Q: What does r²SCAN give for cubic Sr3In (space group Fm-3m, no. 225)?
A: The calculated density is 3.92 g/cm3, the energy relative to the most stable decomposition products is 157 meV per atom, the cohesive energy is 2.13 eV atom⁻¹ and the electronic DOS g(EF) is 0.68 per eV per atom.

Task: estimate the r²SCAN result for tetragonal EuFe4Al8 (space group I4/mmm, no. 139).
Answer: maximum atomic magnetic moment μ_max 6.68 μ_B, magnetic polarization J 0.05 T, absolute value of the spin polarization at EF 52 % and energy advantage of parallel spin alignment over the best alternative arrangement -20 meV per magnetic atom

Task: estimate the GW (G0W0@PBEsol) result for trigonal ordered Sc0.5Ga0.5N (space group P3m1, no. 156).
Answer: calculated minimum direct band gap 3.212 eV

Task: estimate the GGA-PBE result for trigonal Li2Ni3P (space group P-3m1, no. 164).
Answer: calculated density 5.86 g/cm3, energy relative to the most stable decomposition products 97 meV per atom, cohesive energy 3.82 eV atom⁻¹ and electronic DOS g(EF) 0.64 per eV per atom

Q: What does r²SCAN give for hcp Ag (space group P63/mmc, no. 194) (initial structure: hcp)?
A: The room-temperature resistivity is 2 μΩ-cm.
When Ag (cubic, Fm-3m) is measured, the resistivity is 1.59 μΩ cm (293 K).

Task: estimate the r²SCAN result for triclinic K2Na3(CN2)2(N3) (space group P1, no. 1).
Answer: electronic dielectric constant 2.65, lowest optical phonon frequency 64 cm^-1, highest optical phonon frequency for q → 0 including the nonanalytic term 2204 cm^-1 and frequency of Na vibrating in phase with its periodic images 169 cm^-1

Q: What does r2SCAN+rVV10 give for trigonal YBF (space group P-3m1, no. 164)?
A: The calculated density is 4.81 g/cm3, the energy relative to the most stable decomposition products is 134 meV per atom, the cohesive energy is 6.06 eV atom⁻¹ and the electronic DOS g(EF) is 0.20 per eV per atom.

Q: What does GGA-PBE give for trigonal TiNb2C3 (space group P-3m1, no. 164)?
A: The DOS near EF (about ±0.2 eV) is 0.348 states/eV per atom.

Q: What does GGA-PBEsol give for sulvanite Cu3NbTe4?
A: The GH is 23.91 GPa, the Hill Young's modulus EH is 58.88 GPa, the elastic modulus C11 is 70.67 GPa, the elastic modulus C12 is 19.48 GPa and the elastic modulus C44 is 22.84 GPa.

Q: What does r2SCAN+D4 give for the V_{Zn}^{0} defect in rhombohedral ordered Mg0.5Zn0.5O (space group R-3m, no. 166) (28-atom supercell under -1.5% (0001) biaxial strain ({111} of the parent cubic lattice))?
A: The calculated width of the largest electronic gap close to EF is 3.750 eV and the calculated ε(lowest unoccupied) − ε(highest occupied) is 0.000 eV.
As measured, Mg0.5Zn0.5O (alloy, P63mc) has a band gap of 4.5 eV (film).

Task: estimate the LDA result for SbAlN2 (space group R-3m).
Answer: DOS near EF (about ±0.2 eV) 0.168 states/eV per atom and mean carrier speed at the Fermi energy 5.359 10⁵ m/s

Task: estimate the r²SCAN result for hexagonal Sc2Al (space group P-62c, no. 190).
Answer: formation energy -0.3 eV atom⁻¹

Task: estimate the r2SCAN+U result for LiV2Br6 (space group P312).
Answer: maximum atomic magnetic moment μ_max 2.59 μ_B, magnetic polarization J 0.27 T and energy advantage of parallel spin alignment over the best alternative arrangement 7 meV per magnetic atom

Task: estimate the r2SCAN+rVV10 result for orthorhombic AgFeSe2 (space group Pna21, no. 33).
Answer: formation energy -0.3 eV atom⁻¹

Q: What does RPBE+D3 give for the (100) surface of In2AlAs3 (space group I-4m2) (6.4 Å film)?
A: The surface electron affinity (EA) is 4.5 eV.

Task: estimate the DD-r2SCANH with spin-orbit coupling result for tetragonal NaCuSe (space group P4/nmm, no. 129).
Answer: calculated bandgap 1.4 eV